Computed values

Within r2SCAN+rVV10, InSiPS (space group Pmn21, orthorhombic) is found to have a V/N of 20.7 A^3/atom.
a-(ZrO2)0.964(La2O3)0.036 was studied in r2SCAN+rVV10 (remark: a learned potential made the glass), where its amorphous limit of thermal conductivity (Cahill–Pohl) at 300 K equals 1.1 W/m·K, its high-temperature minimum thermal conductivity (Cahill model) equals 1.2 W/m·K, its longitudinal acoustic (LA) sound velocity v_LA equals 6.00 km/s and its transverse acoustic velocity equals 3.08 km/s.
Within DFT-r2SCAN, the (210) facet of Cs2Cu2ThS4 (cesium copper thorium sulfide) (space group Pnnm, orthorhombic) is found to have a surface energy σ of 0.24 J/m^2.
Within r2SCAN+SOC, ordered Mg0.25Hg0.5Cd0.25Te (space group I-42m, tetragonal) is found to have a SOC-induced split-off energy of the valence band of 0.79 eV, a valence-band spin splitting of 1 meV, a valence-band spin-splitting strength α_v of 0.27 eV Å, a CB spin splitting of 0.00 meV and a conduction-band spin-splitting coefficient α of 0.09 eV Å.
Y3NiIn2Ga3 intermetallic (space group P-62m, hexagonal) was studied in DFT-r2SCAN, where its density of states at the Fermi level equals 0.38 per eV per atom.
Sr2Co(OH)6 (space group P21/c, monoclinic) was studied in r2SCAN+U and HSE06, where its static dielectric constant ε_0 equals 11.7.
Pd2Sc2Se3 (palladium scandium selenide) (space group R-3m, rhombohedral) was studied in DFT-r2SCAN, where its V/N equals 19.7 A^3/atom.
The (110) facet of Cs2BaSnTe4 (cesium barium tin telluride) (space group I-42m, tetragonal) was studied in r2SCAN+rVV10, where its surface IP equals 3.51 eV.
Within DFT-r2SCAN, MnSc3Se6 (manganese scandium selenide) (space group R3, rhombohedral) is found to have an elastic modulus c15 of 13.5 GPa.
Within DFT-HSE06, CsKGeTeS2 (space group C2/m) is found to have a calculated VBM–CBM gap of 2.39 eV.
Within DFT-r2SCAN, RbHg2 intermetallic (space group Imma, orthorhombic) is found to have a modulus of rigidity (G) of 5.7 GPa, a Young's modulus E of 15.0 GPa, a Poisson ratio (ν) of 0.33, a density of 7.75 g/cc, a K of 14.2 GPa and a universal elastic anisotropy index of 1.1. In the lab, it shows a density of 8.06 g/cm³ (KHg2 type).
Within r2SCAN+rVV10, Cs3Ce2BiTe6 (space group C2/m) is found to have a Ce-projected spin moment magnitude from a calculation with spin-orbit coupling of 1.04 μ_B.
Within DFT-r2SCAN, Mn2Pd8As (space group P4/mmm) is found to have an elastic modulus c11 of 218 GPa, an elastic modulus c12 of 128 GPa, an elastic modulus c13 of 133 GPa, an elastic modulus c33 of 210 GPa, an elastic modulus c44 of 73.6 GPa and an elastic modulus c66 of 78.1 GPa.
TiAl3-type TaNi3 was studied in PBEsol+DMFT, where its largest screened d-shell local moment in the paramagnetic phase equals 0.031 μ_B, its largest unscreened (instantaneous) d-shell local moment equals 1.034 μ_B and its quasiparticle mass enhancement equals 1.188.
gold (Au) (space group P6/mmm, hexagonal) was studied in DFT-r2SCAN, where its V/N equals 18.9 A^3/atom. As measured, Au (Fm-3m) has a volume of 16.96 Å³/atom (diffraction).
Within DFT-HSE06, Sc2GaSi2 (space group P4/mbm) (remark: without LO-TO splitting) is found to have an ω_max(Γ) of 458 cm⁻¹.